At the a hybrid's calculation of manganese's light (HSE06 ΔSCF on r2SCAN+U's structure, scaled to measurement) level, Ca2AlO3Cl (P4/nmm) shows an energy of Mn²⁺'s emission of 1.704 eV.
According to a hybrid's calculation of manganese's light (HSE06 ΔSCF on r2SCAN+U's structure, scaled to measurement), KMgBO3 (P213) has an energy of Mn²⁺'s emission of 1.975 eV.
At the a hybrid's calculation of manganese's light (HSE06 ΔSCF on r2SCAN+U's structure, scaled to measurement) level, hydroxylherderite (CaBe(PO4)(OH)) shows an energy of Mn²⁺'s emission of 2.14 eV.
According to a hybrid's calculation of manganese's light (HSE06 ΔSCF on r2SCAN+U's structure, scaled to measurement), clinopyroxene CaZnGe2O6 has an energy of Mn²⁺'s emission of 1.859 eV.